Hf2N2Se (#71) by DFT-LDA => bulk modulus K 141 GPa
NiIr3Ge4 (#6) by r2SCAN meta-GGA => bulk modulus K 179 GPa
YScCu2Sn2 (P3m1) by r2SCAN meta-GGA => bulk modulus K 88 GPa
EuO (Fm-3m) by PBE+D3 => bulk modulus K 104 GPa [measured: bulk modulus = 107 GPa]
YV2Ir2 (#139) by r2SCAN meta-GGA => bulk modulus K 173 GPa
La2CoSi3 (#191) by r2SCAN meta-GGA => bulk modulus K 85 GPa
TaNbMo4 (#65) by r2SCAN meta-GGA => bulk modulus K 247 GPa
AlAsF6 (#148) by r2SCAN+rVV10 => bulk modulus K 41 GPa
chalcopyrite copper gallium sulfide by r2SCAN+D4, under hydrostatic pressure => bulk modulus K 89 GPa [measured: bulk modulus = 96 GPa]
GeAs2Te4 (#166) by r2SCAN meta-GGA => bulk modulus K 27 GPa
BaCa6V4O17 (R-3m) by r2SCAN meta-GGA => bulk modulus K 90 GPa
SrLaGa2 (#38) by r2SCAN meta-GGA => bulk modulus K 40 GPa
In4Sn3O12 (#2) by r2SCAN meta-GGA => bulk modulus K 181 GPa
LiKAl2S4 (I-4) by PET-MAD-S 1.6 (machine-learned potential) => bulk modulus K 36 GPa
ScPd2 (C2/m) by r2SCAN meta-GGA => bulk modulus K 142 GPa
CaVSeO6 (#163) by r2SCAN meta-GGA => bulk modulus K 120 GPa